Task: estimate the hybrid DFT (HSE06) result for CsLiBeCl4 in I-4.
Answer: calculated direct band gap 7.19 eV

Task: estimate the DFT (r2SCAN) result for LaCu7O12 in Im-3.
Answer: calculated direct band gap 0.64 eV

Task: estimate the hybrid DFT (HSE06) result for BiAl4Se5 in P1.
Answer: calculated direct band gap 1.54 eV

Task: estimate the hybrid DFT (HSE06) result for Ir2S3 in Pbcn.
Answer: calculated direct band gap 1.83 eV

Task: estimate the hybrid DFT (HSE06) result for PtSnS in R3.
Answer: calculated direct band gap 1.57 eV

Task: estimate the hybrid DFT (HSE06) result for BaMgGe in Pnma.
Answer: calculated direct band gap 0.35 eV

Q: What does hybrid DFT (HSE06) give for BiTaO4 in C2/c?
A: The calculated direct band gap is 4.18 eV.
As measured, BiTaO4 (P-1) has a band gap of 3.06 eV (powder, UV-vis diffuse reflectance).

Task: estimate the hybrid DFT (HSE06) result for In2O2(CO3) in P1.
Answer: calculated direct band gap 3.63 eV, mass per unit volume 5.25 g/cm^3 and energy above the convex hull of competing phases 30 meV/atom

Task: estimate the hybrid DFT (HSE06) result for RbNi2Se3 in R-3m.
Answer: calculated direct band gap 1.09 eV

Q: What does hybrid DFT (HSE06) give for Cs2NiAs2 in Cmcm?
A: The calculated direct band gap is 1.77 eV.

Task: estimate the hybrid DFT (HSE06) result for NaB2CN in Pmmn.
Answer: calculated direct band gap 2.05 eV

Q: What does hybrid DFT (HSE06) give for CaB2O4 in I-4?
A: The calculated direct band gap is 8.76 eV.

Task: estimate the hybrid DFT (HSE06) result for Rb2CuAlP2 in P42/m.
Answer: calculated direct band gap 2.44 eV and mass per unit volume 3.26 g/cm^3

Q: What does hybrid DFT (HSE06) give for ThP2S6 in P42/m?
A: The calculated direct band gap is 3.65 eV.

Q: What does hybrid DFT (HSE06) give for Li2CaTa2O7 in I4/mmm?
A: The calculated direct band gap is 4.19 eV.

Q: What does HSE06+D3 give for Cs2AgBiCl6 double perovskite?
A: The calculated direct band gap is 3.88 eV, the mass per unit volume is 4.30 g/cm^3 and the energy above the convex hull of competing phases is -15 meV/atom.